- Y2Co4In3 in P-3m1: PET-OMat-S (machine-learned potential) atomic volume 18 Å³ per atom
- cubic Au<sub>3</sub>Co<sub>4</sub>YO<sub>12</sub> in Im-3: r2SCAN+U atomic volume 10 Å³ per atom
- cubic RuInSr<sub>2</sub>O<sub>6</sub> in Fm-3m: DFT-r2SCAN atomic volume 13 Å³ per atom
- orthorhombic InP in Cmc2<sub>1</sub>: r2SCAN+D3(BJ) atomic volume 25 Å³ per atom; vs observed: InP (F-43m): volume 25.03 Å³/atom (diffraction)